Cd
First electron affinity: no stable anion

In
First electron affinity: 37 kJ/mol

Sn
First electron affinity: 107 kJ/mol

Sb
First electron affinity: 101 kJ/mol

Te
First electron affinity: 190 kJ/mol

I
First electron affinity: 295 kJ/mol

Xe
First electron affinity: no stable anion

Cs
First electron affinity: 46 kJ/mol

Ba
First electron affinity: 14 kJ/mol

La
First electron affinity: 54 kJ/mol